First-principles data

r2SCAN predicts that TaNbSe (P4/nmm) has a ρph(300 K) along the best-conducting direction (r2SCAN) of 67.25 micro-ohm cm, a ρ_max/ρ_min over crystal directions in r2SCAN of 3.55, a ρph(77 K) from Ziman's formula with r2SCAN of 14.98 micro-ohm cm, a phonon-limited (1/ρ)(dρ/dT) at room temperature from r2SCAN of 0.357 % per K, a Drude relaxation time at room temperature (r2SCAN) of 5.7 fs and a r2SCAN plasma frequency of 3.11 eV. r2SCAN predicts that MgTa2B6 (R-3m) has a ρph(300 K) along the best-conducting direction (r2SCAN) of 9.52 micro-ohm cm, a ρ_max/ρ_min over crystal directions in r2SCAN of 1.19, a ρph(77 K) from Ziman's formula with r2SCAN of 0.93 micro-ohm cm, a phonon-limited (1/ρ)(dρ/dT) at room temperature from r2SCAN of 0.482 % per K, a Drude relaxation time at room temperature (r2SCAN) of 37.3 fs and a r2SCAN plasma frequency of 3.51 eV. r2SCAN gives delta-HfN a ρph(300 K) along the best-conducting direction (r2SCAN) of 15.64 micro-ohm cm, a ρ_max/ρ_min over crystal directions in r2SCAN of 1.00, a ρph(77 K) from Ziman's formula with r2SCAN of 2.25 micro-ohm cm, a phonon-limited (1/ρ)(dρ/dT) at room temperature from r2SCAN of 0.399 % per K, a Drude relaxation time at room temperature (r2SCAN) of 3.6 fs and a r2SCAN plasma frequency of 9.32 eV. Experiment gives HfN (Fm-3m) a plasma energy of 8.01 eV (film, 295 K, Drude-Lorentz fit to published optical spectra). r2SCAN predicts that Mg2HfIr2Ag (P-3m1) has a ρph(300 K) along the best-conducting direction (r2SCAN) of 17.59 micro-ohm cm.